Calculated properties

With r2SCAN+U, we obtain for Cs2Co2O5 [R32] a largest atomic moment of 2.79 μB, a magnetisation of 0.00 T and a lead of parallel spins over the best other order of -446.6 meV per magnetic atom.
Calculations on WMnP [Pnma] with DFT (r2SCAN) yield a largest atomic moment of 2.10 μB, a magnetisation of 0.00 T, a size of the spin polarisation at Fermi level of 0.0 % and a lead of parallel spins over the best other order of -74 meV per magnetic atom.
Calculations on NbMoO2F4 [P-1] with r2SCAN+U yield a largest atomic moment of 1.75 μB, a magnetisation of 0.00 T and a lead of parallel spins over the best other order of -13.3 meV per magnetic atom.
With DFT (r2SCAN), we obtain for full-Heusler Co2MnGe a largest atomic moment of 3.17 μB, a magnetisation of 1.27 T, a size of the spin polarisation at Fermi level of 80 % and a lead of parallel spins over the best other order of 150 meV per magnetic atom. In the lab, it shows an ordered moment of 3.25 μB (for Mn, XMCD) and a saturation magnetisation of 1.259 T (L21).
Calculations on CaNi2Ga [Fm-3m] with DFT (r2SCAN) yield a largest atomic moment of 0.46 μB, a magnetisation of 0.16 T, a size of the spin polarisation at Fermi level of 34 % and a lead of parallel spins over the best other order of 3 meV per magnetic atom.
With DFT (r2SCAN), we obtain for MnNiCuAl [F-43m] a largest atomic moment of 3.67 μB, a magnetisation of 0.96 T, a size of the spin polarisation at Fermi level of 22 % and a lead of parallel spins over the best other order of 68 meV per magnetic atom.
Calculations on WNi3C [Pm-3m] with DFT (PBE) yield a largest atomic moment of 0.72 μB, a magnetisation of 0.33 T, a size of the spin polarisation at Fermi level of 36 % and a lead of parallel spins over the best other order of 20 meV per magnetic atom.
Calculations on KCrOCl4 [I4] with r2SCAN+U yield a largest atomic moment of 0.84 μB, a magnetisation of 0.06 T and a lead of parallel spins over the best other order of 0.0 meV per magnetic atom.
Calculations on L21 ScCo2Ga with DFT (r2SCAN) yield a largest atomic moment of 1.01 μB, a magnetisation of 0.00 T, a size of the spin polarisation at Fermi level of 0.0 % and a lead of parallel spins over the best other order of -23 meV per magnetic atom. In the lab, it shows a saturation moment per atom of 0.125 μB (at 4.2 or 5 K).
Calculations on Ni3O4 [Pbam] with r2SCAN+U yield a largest atomic moment of 1.62 μB, a magnetisation of 0.00 T and a lead of parallel spins over the best other order of -24 meV per magnetic atom.
With DFT (PBE), we obtain for MgVO3 [Cmcm] a largest atomic moment of 0.69 μB, a magnetisation of 0.00 T and a lead of parallel spins over the best other order of -1 meV per magnetic atom.
With r2SCAN+U+rVV10, we obtain for VBr2 [Fd-3m] a largest atomic moment of 2.57 μB, a magnetisation of 0.00 T and a lead of parallel spins over the best other order of -18 meV per magnetic atom.
Calculations on K2Ra2V3F12 [I4/mmm] with r2SCAN+rVV10 yield a largest atomic moment of 2.22 μB, a magnetisation of 0.00 T and a lead of parallel spins over the best other order of -44 meV per magnetic atom.
Calculations on MgNiO2 [P4/mmm] with hybrid DFT (HSE06) yield a largest atomic moment of 1.67 μB, a magnetisation of 0.00 T and a lead of parallel spins over the best other order of -126 meV per magnetic atom.
With r2SCAN+U, we obtain for MgMn(HF2)2F2 [P2_1/c] (remark: the magnetic order is undecided) a largest atomic moment of 4.11 μB, a magnetisation of 0.00 T and a lead of parallel spins over the best other order of 0.0 meV per magnetic atom.
With r2SCAN+U, we obtain for KCoF4 [Cmcm] a largest atomic moment of 3.05 μB, a magnetisation of 0.00 T and a lead of parallel spins over the best other order of -126 meV per magnetic atom.
Calculations on Fe2CoPd [Fm-3m] with DFT (r2SCAN) yield a largest atomic moment of 3.24 μB, a magnetisation of 1.95 T, a size of the spin polarisation at Fermi level of 79 % and a lead of parallel spins over the best other order of 145.1 meV per magnetic atom.
Calculations on Ca2MnO4 [I4/mmm] with r2SCAN+U+rVV10 yield a largest atomic moment of 2.46 μB, a magnetisation of 0.00 T and a lead of parallel spins over the best other order of -73 meV per magnetic atom. Experiment gives it an ordered moment of 2 μB (tetragonal, for Mn, 4.2 K).
With DFT (r2SCAN), we obtain for β-pyrochlore CsOs2O6 a largest atomic moment of 0.65 μB, a magnetisation of 0.00 T, a size of the spin polarisation at Fermi level of 0.0 % and a lead of parallel spins over the best other order of -52 meV per magnetic atom.
Calculations on YbAcBe2Si2 [P6_3/mmc] with DFT (r2SCAN) yield a largest atomic moment of 0.25 μB, a magnetisation of 0.08 T, a size of the spin polarisation at Fermi level of 71 % and a lead of parallel spins over the best other order of 8 meV per magnetic atom.
With DFT (PBE), we obtain for La3Y4Pd3 [P6_3mc] a largest atomic moment of 0.05 μB, a magnetisation of 0.02 T, a size of the spin polarisation at Fermi level of 0.0 % and a lead of parallel spins over the best other order of 0.0 meV per magnetic atom.
Calculations on Hf3Ti3Sb2As [P-62m] with DFT (r2SCAN) (remark: the magnetic order is undecided) yield a largest atomic moment of 0.22 μB, a magnetisation of 0.06 T, a size of the spin polarisation at Fermi level of 44 % and a lead of parallel spins over the best other order of 1.9 meV per magnetic atom.
With DFT (r2SCAN), we obtain for NaMnSe2 [C2/m] a largest atomic moment of 3.81 μB, a magnetisation of 0.00 T and a lead of parallel spins over the best other order of -17 meV per magnetic atom.
Calculations on V5SiSb2 [I4/mcm] with DFT (r2SCAN) yield a largest atomic moment of 1.57 μB, a magnetisation of 0.00 T, a size of the spin polarisation at Fermi level of 0.0 % and a lead of parallel spins over the best other order of -54 meV per magnetic atom.
Calculations on GaRuCl7 [P-1] with r2SCAN+rVV10 yield a largest atomic moment of 1.13 μB, a magnetisation of 0.00 T and a lead of parallel spins over the best other order of -3 meV per magnetic atom.
With r2SCAN+rVV10, we obtain for Fe3Pt2Al [Cmmm] a largest atomic moment of 3.04 μB, a magnetisation of 1.33 T, a size of the spin polarisation at Fermi level of 29 % and a lead of parallel spins over the best other order of 62 meV per magnetic atom.
Calculations on LiVMoCl6 [Fdd2] with DFT (PBE) yield a largest atomic moment of 2.25 μB and a magnetisation of 0.00 T.
With r2SCAN+rVV10, we obtain for Na4Cu3Cr6Se12 [P1] a largest atomic moment of 3.60 μB, a magnetisation of 0.46 T, a size of the spin polarisation at Fermi level of 98 % and a lead of parallel spins over the best other order of 15 meV per magnetic atom.
With DFT (PBE), we obtain for FeAsO4 [Pc] a largest atomic moment of 3.56 μB, a magnetisation of 0.00 T and a lead of parallel spins over the best other order of -43 meV per magnetic atom. In experiments on FeAsO4 (P21/c), the ordered moment is 4.01 μB (for Fe, 4.2 K, time-of-flight neutron powder diffraction).
Calculations on RaSrSb [P4/nmm] with r2SCAN+rVV10 yield a largest atomic moment of 0.20 μB, a magnetisation of 0.00 T, a size of the spin polarisation at Fermi level of 0.0 % and a lead of parallel spins over the best other order of -10 meV per magnetic atom.
Calculations on KMn4NCl6 [P-42_1m] with r2SCAN+U yield a largest atomic moment of 3.91 μB, a magnetisation of 0.00 T and a lead of parallel spins over the best other order of -126 meV per magnetic atom.
Calculations on NaTiF4 [Pbcn] with DFT (r2SCAN) yield a largest atomic moment of 0.68 μB, a magnetisation of 0.00 T and a lead of parallel spins over the best other order of -4 meV per magnetic atom.